Computed values

Sc2YSe3Cl3 [P-1] by r2SCAN+rVV10 → conduction-band density of states effective mass 3.46 m_0, electron effective mass in the lightest direction 1.45 m_0, m*e along the heaviest axis 2.69 m_0, CB to CB+1 separation ΔE at the CBM k-point 0.03 eV, hole DOS mass 1.49 m_0, smallest principal effective mass of holes 0.32 m_0
TaP [P-6m2] by r²SCAN → (ρλ)_c 37.35 10⁻¹⁶ Ω m²
rock-salt LaS [Fm-3m] by GGA-PBE → volume per atom 25.7 Å³/atom [experiment: volume 25.08 Å³/atom (diffraction)]
NbCo2CsS6 [C2] by HSE → calculated electronic band gap 1.43 eV
chalcopyrite NaPN2 by the Bethe-Salpeter equation (on r2SCAN's bands) → BSE binding energy of the lowest singlet exciton 0.714 eV, splitting between the lowest singlet and the lowest bright exciton 0.000 meV, total oscillator strength of the first bright excitonic transition 3.40 per nm³, oscillator strength of the first bright exciton along its strongest polarization direction 5.1 per nm³, singlet–triplet energy gap ΔEST 172.1 meV
Ba2NH (barium nitride hydride) [R-3m], gap: HSE06, wavelength: 589, thickness: 500 by r2SCAN+rVV10 with independent particles and HSE06's gap → high-frequency dielectric constant ε∞ in the independent-particle approximation 5.76
MoTa [Pm-3m], substitutional Nb on the Ta site, 1 in 16 by GGA-PBEsol → substitution energy 0.13 eV
AcTe [Fm-3m] by phonons alone in r2SCAN, at 300 K → electron λ_mfp (300 K, r2SCAN) 5.1 nm
V3MgLi2O8 [P4_332] by r²SCAN → ΔEf -2.62 eV per atom
Au2ZrSc [Pm] by r²SCAN → mass density 10.90 g/cm³, E_coh 4.86 eV per atom, N(EF) 0.64 per eV per atom
hexagonal cesium manganese fluoride by r2SCAN+U → ΔEf -3.02 eV per atom
TaTiS4 [P-3m1] by r²SCAN → ΔEf -1.34 eV per atom